First-principles data

* ClKO₂ (space group Cmcm, no. 63): r2SCAN meta-GGA energy above the hull (EAH) 362 meV per atom, cohesive energy 2.73 eV atom⁻¹, calculated density 2.48 g/cm3
* O₁₇Ti₉ (space group P1̄, no. 2): r2SCAN+U elastic constant C11 317 GPa, elastic constant C12 143 GPa, elastic constant C13 153 GPa, elastic constant C22 363 GPa, elastic constant C23 123 GPa, elastic constant C33 344 GPa
* AlBrCl₃Cu (space group P1, no. 1): r2SCAN+rVV10 effective mass of electrons at an angle of 10° to [111̄] 0.39 m_0, effective mass of electrons at an angle of 13° to [101] 0.41 m_0, effective mass of electrons at an angle of 17° to [11̄1̄] 0.42 m_0
* AsCo₂PSr (space group I4mm, no. 107): MACE-MPA-0 (machine-learned potential) formation energy -0.7 eV atom⁻¹
* FeZn13 (space group C2/m), (110) surface, ending in Zn over 2 Zn: r2SCAN meta-GGA mean of the two principal surface stresses (tension positive) 2.2 N/m
* CoH₆NaPb (space group Cm, no. 8): MGGAC (remark: doubtful) m_e* 0.84 m_0
* Ba3SrMg (space group Pm-3m): r2SCAN meta-GGA Ba-5d N(E_F) per eV per Ba atom 1.00, Sr-4d N(E_F) per eV per Sr atom 0.71
* BiCaFO₂ (space group P2₁/m, no. 11): r2SCAN meta-GGA magnitude of e²qQ/h at the Bi site 622 MHz, maximum bismuth nuclear quadrupole resonance (NQR) frequency 103 MHz, EFG V_zz (F) 1.54 ×10²¹ V/m², fluorine electric field gradient (EFG) asymmetry parameter 0.06
* C15 TaV2 (space group Fd-3m): PET-OMat-S (machine-learned potential) cell volume per atom 15 Å^3/atom [experimental value: volume = 15.29 Å³/atom (diffraction)]
* F₆GaY (space group Fm3̄m, no. 225): GGA-PBEsol (remark: without LO-TO splitting) highest phonon wavenumber at q = 0 (without LO–TO splitting) 639 1/cm
* Ba₄Pd (space group I4/mmm, no. 139): r2SCAN+rVV10 color coordinate L* 78, color coordinate a* 1, CIELAB yellow-blue coordinate b* 9, C*_ab 9
* FePdSb₄(001) surface (space group P2₁/c, no. 14), 12.8 Å film: r2SCAN meta-GGA work function 4.2 eV
* BaCuCr2O8 (space group P-1): r2SCAN meta-GGA elastic constant C24 2.1 GPa, elastic constant C25 -2.3 GPa, elastic constant C26 2.1 GPa, elastic constant C34 -11.0 GPa, elastic constant C35 -6.3 GPa, elastic constant C36 1.7 GPa
* N₂TaTi (space group P6₃/mmc, no. 194), start: r²SCAN: G0W0 from r2SCAN excited-electron lifetime at 2 eV from one-shot GW 1.9 fs, λ_IMFP of electrons at an energy of 2 eV (G0W0) 0.5 nm, quasihole lifetime at 2 eV from one-shot GW 7.6 fs, hole IMFP at 2 eV (G0W0) 3.6 nm, λ_IMFP of electrons at an energy of 5 eV (G0W0) 0.5 nm
* InO₄Os (space group I4₁md, no. 109): HSE06 hybrid DFT theoretical min. direct gap 1.69 eV, calculated density 8.68 g/cm3, formation energy with respect to competing phases 3 meV per atom
* AlNi₂Pd (space group P4/mmm, no. 123), at 5 GPa: r2SCAN meta-GGA min. optical phonon freq. at Γ (imag. as negative) 164.8 1/cm
* Al₂In₃Ti₃(101̄0) surface (space group P6̄2m, no. 189), 6.4 Å film: GGA-PBEsol surface energy 1.5 J/m²
* F₆KNaTh (space group P3̄, no. 147): r2SCAN meta-GGA ω_LO,max 482 1/cm
* Ba₂IrKO₄ (space group I4/mmm, no. 139): r2SCAN meta-GGA theoretical min. direct gap 0.72 eV, theoretical band gap including spin-orbit coupling 0.68 eV
* Y3Ga5O12 (space group Ia-3d): r2SCAN meta-GGA shear modulus μ 90 GPa, Young's modulus E 231 GPa [experimental value: shear modulus = 92 GPa (garnet, single crystal, average from measured elastic constants, Brillouin scattering), Young's modulus = 235 GPa (garnet, single crystal, average from measured elastic constants, Brillouin scattering)]
* Ac₂Cs₂Se₆Zr (space group C2/m, no. 12), antisite Ac on the Cs sublattice (Ac(Cs)), in the growth that favours it most: r2SCAN+rVV10 with HSE06 band edges (remark: further charges may be stable) formation energy in the +2 charge state with the Fermi level at the valence band maximum -2.15 eV, formation energy in the +1 charge state with the Fermi level at the valence band maximum -0.06 eV
* Ca2Pd4As3 (space group I-4m2): r2SCAN meta-GGA (remark: metallic, and in good metals electrons carry most of the heat) K/μ 3.95, longitudinal wave speed c_L 4.38 km/s, transverse elastic wave velocity v_t 1.91 km/s, average speed of sound 2.15 km/s, Debye temperature (Θ_D) 237 K, lower limit of lattice thermal conductivity 0.62 W m⁻¹ K⁻¹
* Tutton's salt Cs₂Mn(SO₄)₂·6H₂O(010) surface, top layer O, then OH: r2SCAN+U outward relaxation of surface O atoms relative to the slab center -0.03 Å
* AcAgCaTe₃ (space group P2₁/m, no. 11), H in an interstitial position (Hᵢ): HSE06 hybrid DFT trap level E_t − E_v (+1/-1) 0.98 eV, trap depth E_c − E_t (+1/-1) 0.50 eV